{"formula": "MnP2O7", "sg": "P63/m", "xc": "r2SCAN+U shifted to the HSE06 gap", "photon energy at which the direct absorption coefficient reaches 1 μm⁻¹ [eV]": 3.81, "calculated absorption onset energy minus bandgap [eV]": 0.09, "photon energy at which the direct absorption coefficient reaches 10 μm⁻¹ [eV]": 3.89, "direct absorption coefficient at 589 nm [per μm]": 0.00, "limiting efficiency of a 0.5-micrometre-thick solar cell based on the direct absorption spectrum [%]": 0.2}
{"formula": "PbInI2Cl", "sg": "Cmcm", "xc": "HSE06 hybrid DFT", "calculated lowest direct bandgap [eV]": 2.81, "calculated SOC-corrected band gap [eV]": 2.06, "calculated direct band gap with SOC [eV]": 2.06}
{"formula": "beta-Si3N4", "case": "O_N-H_i complex", "xc": "PBE0", "remark": "the host may rearrange around O_N–H_i(-4); some electrons of O_N–H_i(-4) may be the host's own; O_N–H_i(-4) may not be converged", "(−2/−4) CTL above the VBM [eV]": 5.84}
{"formula": "monoclinic Sn(SeO3)2", "sg": "P2_1/c, No. 14", "xc": "r2SCAN meta-GGA", "specific heat cv at 298 K [J g⁻¹ K⁻¹]": 0.449}
{"formula": "triclinic Sr2WN3", "sg": "P-1, No. 2", "case": "mobile holes (h⁺)", "xc": "r2SCAN with spin–orbit coupling", "remark": "The undoped crystal's own electrons and holes change the coefficient by 10 μV/K or more up to 10¹⁹ per cm³ at 900 K, and the second set's often at heavier doping and lower temperature too. Those values, of which some even have their sign reversed, hang on the gap, and on giving electrons and holes the same relaxation time. r2SCAN usually makes a gap too narrow. HSE06 gives these bands a gap of 1.71 eV", "thermopower S with 1e+18 carriers/cm³ at room temperature [μV/K]": 728, "thermopower S with 1e+19 carriers/cm³ at room temperature [μV/K]": 529, "thermopower S with 1e+20 carriers/cm³ at room temperature [μV/K]": 332, "thermopower S with 1e+21 carriers/cm³ at room temperature [μV/K]": 138}
{"formula": "Cmcm MgTi2O5(110) on Pna21 ZnGeN2(010)", "xc": "r2SCAN+rVV10 with HSE06 band edges", "valence band offset Ev(MgTi2O5) − Ev(ZnGeN2) [eV]": -1.67, "conduction band offset Ec(MgTi2O5) − Ec(ZnGeN2) [eV]": -0.48}
{"formula": "stannite Cu2HgGeS4", "sg": "I-42m, No. 121", "case": "-2% biaxial strain in the (100) plane", "xc": "r2SCAN meta-GGA", "energy relative to the unstrained structure [meV per atom]": 4.076, "half-trace of the in-plane stress tensor (compression negative) [GPa]": -1.657}
{"formula": "Hf2TiO5", "sg": "Pbca", "xc": "r2SCAN+U", "magnetic moment per atom [μB per atom]": 0.00}
{"formula": "orthorhombic MgAl2SiN4", "sg": "Pmn2_1, No. 31", "xc": "r2SCAN+U, scaled to measurement", "Eem(Mn²⁺) from r²SCAN+U [eV]": 2.07}
{"formula": "monoclinic Ag2Cu3Al2", "sg": "C2/m, No. 12", "xc": "DFT (PBEsol)", "θD from elastic constants [K]": 304.7}
{"formula": "tetragonal BaMg6Si2", "sg": "P4/mmm, No. 123", "case": "(113) facet", "xc": "r2SCAN meta-GGA", "surface energy γ [J/m2]": 0.71}
{"formula": "alpha-GeSe", "case": "(001) facet, top layer Ge, then Se, from the bulk band edges", "xc": "HSE06 hybrid DFT", "surface electron affinity χ [eV]": 3.49, "expt.": "GeSe (Pnma): surface electron affinity = 4.27 eV (ionisation energy less the band gap)"}